Crystal; Symmetry; System; experiment; Functional; Remark; Result
SrCa2LaIn4; R-3m; -; -; DFT-r2SCAN; -; "C11 79.8 GPa; C12 24.1 GPa; C13 15.3 GPa; C33 85.0 GPa; C44 17.9 GPa; C14 -13.4 GPa"
Sn2S3Te; P3m1; -; -; DFT (LDA); -; DOS near EF (about ±0.2 eV) 0.285 states/eV per atom
Rb2KHg3Bi2; R-3m, rhombohedral; at the lattice parameters of Rb2KAu3Bi2; -; DFT-r2SCAN; -; "avg. NN distance rNN 3.240 Å; mean distance d_avg of the 2 nearest atoms from the Hg site 3.074 Å"
EuCu4As2; R-3m, rhombohedral; -; -; DFT-r2SCAN; -; "Drude plasma frequency 3.38 eV; r.m.s. Fermi speed 4.61 ×10⁵ m/s; resistivity–mean free path product (ρλ) 21.2 ×10⁻¹⁶ Ω m²; ωp,min 3.35 eV; maximum plasma energy ħω_p 3.44 eV; product of bulk resistivity and mean free path (ρ0λ) along the optimal axis 20.8 ×10⁻¹⁶ Ω m²"
Pr6CoBr10; P-1, triclinic; -; -; r2SCAN+rVV10; -; "mh* at 13° from [01−1] 2.5 m₀; mh* at 14° from [1−1−1] 4.5 m₀; mh* at 19° from [111] 8.8 m₀"
Mn2As2O7; C2/m; -; -; DFT-r2SCAN; not the ground state; min. optical phonon freq. at Γ (imag. as negative) -66.62 cm-1
Ca3HfPd4; P4/mmm, tetragonal; -; -; DFT-r2SCAN; -; "shear modulus 29.6 GPa; Young's modulus (Y) 78.4 GPa; ν 0.32; calculated density 7.24 g/cm3; bulk modulus 74.5 GPa; universal anisotropy index A^U 0.17"
HfFeAl2; P2_1/m, monoclinic; -; -; DFT-r2SCAN; -; "total DOS at the Fermi energy calculated with SOC 0.36 per eV per atom; cohesive energy with SOC 4.79 eV atom⁻¹"
TaV2Co5; I4/mmm, tetragonal; -; -; DFT-r2SCAN; -; "ratio of absorption cross-section to particle volume for a small sphere suspended in water at wavelengths of 400 to 700 nm 8.4 μm²/μm³; ratio of absorption cross-section to particle volume for a small sphere suspended in water at wavelengths of 700 to 1350 nm 3.3 μm²/μm³"
PrCd (110) (Pm-3m) deposited on Ti2O3 (01-12) (R-3c); -; -; -; r2SCAN+rVV10; -; "work per unit area to separate the interface into two free surfaces 1.47 J/m^2; shortest distance across the interface 2.41 Å; CPD 0.54 eV"
CaZnO2; Pnma, orthorhombic; -; -; r2SCANh; -; "calculated minimum direct band gap 3.60 eV; calculated density 4.83 g/cm3; ΔE vs. competing phases 37 meV per atom"
Ba2SiSe2S2; P2_1/m, monoclinic; -; -; MACE-MPA-0 (machine-learned potential); -; "transverse elastic wave velocity in the polycrystal 1.377 km s⁻¹; Debye temperature from elastic constants 149.2 K"
Ca2CdAs2(110); Cmc2_1, orthorhombic; 12.4 Å thick film; bulk Ca2CdAs2 (Cmc21): band gap 1.0 eV (UV/vis absorption); DFT-HSE06; -; calculated energy band gap 1.23 eV
Ag2CdSiS4; Pmn2_1, orthorhombic; -; -; DFT-r2SCAN; -; effective mass of electrons 0.23 m₀
Na3VOS3; Cmc2_1, orthorhombic; -; -; DFT-r2SCAN; signs depend on the cell's orientation; "electro-optic coefficient r51 -2.50 pm/V; electro-optic coefficient r42 -2.26 pm/V; electro-optic coefficient r13 -1.38 pm/V; electro-optic coefficient r33 0.89 pm/V; electro-optic coefficient r23 -0.87 pm/V"
Ba3Au3Sn; C2/m, monoclinic; -; -; DFT-r2SCAN; -; "5p orbital population per Sn atom (occupied states) 3.4; centre of gravity of the occupied Sn 5p states with respect to the Fermi energy -2.22 eV"